First-principles data

r2SCAN gives alpha-AlF₃ (R3̄c) (300 K) a frequency ω at which the normalized cumulative κL reaches 50% of 162 1/cm and a frequency ω at which the normalized cumulative κL reaches 90% of 407 1/cm. r2SCAN+rVV10 predicts that Rh(111) (Fm3̄m) on top of Re(0001) (P6₃/mmc), fit 3 has a work of separation W_sep of 5.26 J/m², a shortest interfacial contact distance of 2.47 Å and a contact potential difference (CPD) of 0.0589 eV. r2SCAN gives Na₅V₂N₅ (C2/m) an energy above the convex hull of 0.0 meV atom⁻¹, a cohesive energy of 3.91 eV/atom and a density of 3.19 g/cc. mBEEF gives a neutral Zn vacancy in Ba2Zn2AsSbF2 (P4mm) (32-atom cell, from the pure elements) (remark: doubtful: it includes the strain energy of another functional's geometry) an E_form of 1.19 eV. r2SCAN+U+rVV10 predicts that YCrCl₆ (C2) has a computed min. direct gap of 2.92 eV. r2SCAN predicts that LiAuAl₂Se₄ (I4̄2m) has a min. optical phonon freq. at Γ (imag. as negative) of 11.79 1/cm. r2SCAN predicts that Ti3TaC4 (Pm-3m) has an unscreened plasma frequency of 5.3 eV, a Fermi velocity vF (rms) of 0.72 ×10⁶ m/s, a density of states at the Fermi level for both spins of 0.21 per eV per atom, an electron-phonon interaction constant λel-ph of 0.38, a λtr of 0.46 and a median phonon energy weighted by α_tr²F(ω)/ω of 40 meV. PBEsol gives the (100) surface plane of Pb₄CdTe₅ (C2/m) (11.6 Å thick) a surface electron affinity χ of 4.09 eV. r2SCAN predicts that Sc₁₂AlSe₁₆ (P2/m) has an elongation of the Wulff shape of 1.04, a particle flatness (Wulff model) of 1.15, a surface area fraction of the dominant form on the equilibrium crystal shape of 60 %, an area-weighted mean surface energy from the Wulff construction of 0.46 J/m², a formation energy E_f of 5 nm NPs of -1.736 eV/atom and a sphericity (Wulff construction) of 0.83. r2SCAN with HSE06 band edges gives N on Se's site in La3AgSiSe7 (P63) (site 6c at 0.11 0.59 0.72, in the growth that favours it most) (remark: further charges may be stable) a formation energy (charge +3, Fermi level at VBM) of 2.95 eV, a formation energy (charge +2, Fermi level at VBM) of 3.09 eV, a formation energy (charge +1, Fermi level at VBM) of 2.80 eV and a formation energy (charge -1, Fermi level at VBM) of 3.48 eV. rVV10 predicts that ZrMoTe₄ (Pmmn) has a heat of formation of -0.39 eV/atom. r2SCAN+rVV10 predicts that PtIr₂(NH₃)₁₀Cl₁₀ (C2/m) has a shortest N–H distance of 1.02 Å, a shortest Ir–N distance of 2.07 Å, a shortest H–Cl distance of 2.16 Å, a shortest Pt–Cl distance of 2.32 Å and a shortest Ir–Cl distance of 2.37 Å. r2SCAN + SOC predicts that p-type conduction in AgCuAl₂S₄ (I4̄2m) has a Seebeck coefficient S at T = 300 K and doping concentration 1e+18 cm⁻³ of 598 μV K⁻¹, a Seebeck coefficient S at T = 300 K and doping concentration 1e+19 cm⁻³ of 402 μV K⁻¹, a Seebeck coefficient S at T = 300 K and doping concentration 1e+20 cm⁻³ of 221 μV K⁻¹ and a Seebeck coefficient S at T = 300 K and doping concentration 1e+21 cm⁻³ of 95 μV K⁻¹. r2SCAN gives amorphous Zn74Sn19Ga7 oxide (remark: a learned potential made the glass) an εs of 13.272. r2SCAN predicts that TmPtIn (P6̄2m) (remark: 4f moments left out) has a total magnetic moment per atom of 0.00 μB/atom. r2SCAN+U+rVV10 predicts that MnMoO₄ (I4̄) (remark: without LO-TO splitting) has a highest Γ-point phonon frequency of 970 1/cm. Experimentally, MnMoO4 (C2/m) has a highest zone-centre phonon of 944 cm⁻¹ (powder, Raman spectroscopy).